orthorhombic TiSc2Ge (Cmcm); LDA+SOC; density of states within about 0.2 eV of the Fermi energy: 1.410 states/eV per atom; maximum atom-resolved spin moment: 1.110 μ_B; largest orbital moment magnitude on any atom: 0.016 μ_B
MgTi4N5 (Immm), (001) surface, 22.4 Å film; HSE06; density of states within about 0.2 eV of the Fermi energy: 0.254 states/eV per atom
monoclinic Ir3ZrGe2Si2 (Pm); HSE03+SOC; density of states within about 0.2 eV of the Fermi energy: 0.351 states/eV per atom
B11 AuTi, +2.4% axial strain in the [001] direction; HSE06; density of states within about 0.2 eV of the Fermi energy: 0.385 states/eV per atom; mean Fermi speed: 5.782 10⁵ m/s; energy relative to the unstrained structure: 3.249 meV atom⁻¹; stress along the uniaxial loading direction (positive for tension): 2.340 GPa
CaAg2Ga (Pnma), (100) surface, 3.9 Å film; LDA (remark: doubtful); density of states within about 0.2 eV of the Fermi energy: 0.503 states/eV per atom
monoclinic VHfSe3Te (Cm), ultrathin sheet, 2-layer stack; HSE06+D3(BJ); density of states within about 0.2 eV of the Fermi energy: 0.236 states/eV per atom; spin polarization ratio near the Fermi energy: 47.39 %; maximum atom-resolved spin moment: 1.816 μ_B
B2 RuV (Pm-3m), biaxial ε∥ = +1%, (110) plane; LDA; density of states within about 0.2 eV of the Fermi energy: 1.689 states/eV per atom; mean Fermi speed: 2.904 10⁵ m/s
rhombohedral V6C3O (R3); SCAN; density of states within about 0.2 eV of the Fermi energy: 0.482 states/eV per atom
tetragonal GaSc5Te4 (I4/m), under 2 GPa; r2SCAN-L; density of states within about 0.2 eV of the Fermi energy: 0.515 states/eV per atom
rhombohedral In2AgSr (R-3m), (11-20) facet, slab thickness = 7.0 Å; PBEsol; density of states within about 0.2 eV of the Fermi energy: 0.649 states/eV per atom
orthorhombic Rh2La2Sb (Immm); optB88-vdW; density of states within about 0.2 eV of the Fermi energy: 0.519 states/eV per atom
rhombohedral Zn2AgBa (R-3m); r2SCAN+SOC; density of states within about 0.2 eV of the Fermi energy: 0.628 states/eV per atom; mean Fermi speed: 5.318 10⁵ m/s
Cd5Cu (P-3m1); optPBE-vdW; density of states within about 0.2 eV of the Fermi energy: 0.324 states/eV per atom
orthorhombic PdTa3 (Cmmm); vdW-DF-cx; density of states within about 0.2 eV of the Fermi energy: 0.944 states/eV per atom; mean Fermi speed: 4.194 10⁵ m/s
rhombohedral Pd2Se3 (R-3m), under 3 GPa; r2SCAN; density of states within about 0.2 eV of the Fermi energy: 0.505 states/eV per atom
orthorhombic NiPt4Fe5 (Pmmm), biaxial ε∥ = +2.4%, (001) plane; PBEsol; density of states within about 0.2 eV of the Fermi energy: 0.677 states/eV per atom; spin polarization ratio near the Fermi energy: -38.81 %; maximum atom-resolved spin moment: 2.933 μ_B; energy relative to the unstrained structure: 20.78 meV atom⁻¹; average in-plane normal stress (+ tensile, − compressive): 10.21 GPa
MoSbBi (I4/mmm); rVV10; density of states within about 0.2 eV of the Fermi energy: 0.571 states/eV per atom
Ni3GeTe2, ultrathin sheet, bilayer, 180° twist, Te on top of Ge; r2SCAN+rVV10; density of states within about 0.2 eV of the Fermi energy: 0.542 states/eV per atom; interlayer binding energy of the bilayer: 0.479 J m-2
C38-type manganese aluminum germanide; HSE06; density of states within about 0.2 eV of the Fermi energy: 0.261 states/eV per atom; spin polarization ratio near the Fermi energy: -12.21 %; maximum atom-resolved spin moment: 3.847 μ_B [experimental value: ordered moment 1.4 μB (powder, for Mn, neutron diffraction)]
hexagonal strontium disilicide (P63mc); PBEsol; density of states within about 0.2 eV of the Fermi energy: 0.147 states/eV per atom; modulus of rigidity (Hill average): 39.23 GPa; E_Hill: 97.02 GPa; elastic stiffness constant C11: 119.2 GPa; elastic stiffness constant C12: 49.50 GPa; elastic stiffness constant C13: 28.47 GPa
cubic SnInAu (F-43m); SCAN+rVV10; density of states within about 0.2 eV of the Fermi energy: 0.275 states/eV per atom; mean Fermi speed: 11.61 10⁵ m/s
orthorhombic Al3Ni5 (Cmmm), biaxial ε∥ = -1%, (100) plane; r2SCAN; density of states within about 0.2 eV of the Fermi energy: 0.440 states/eV per atom; energy relative to the unstrained structure: 1.377 meV atom⁻¹; average in-plane normal stress (+ tensile, − compressive): -2.075 GPa
orthorhombic Zn2Pt2Rh2VNb (C222); PBEsol+SOC; density of states within about 0.2 eV of the Fermi energy: 0.547 states/eV per atom; maximum atom-resolved spin moment: 0.543 μ_B; largest orbital moment magnitude on any atom: 0.026 μ_B
Pt2SnBi (P-6m2); r2SCAN-L; density of states within about 0.2 eV of the Fermi energy: 0.405 states/eV per atom; mean Fermi speed: 8.493 10⁵ m/s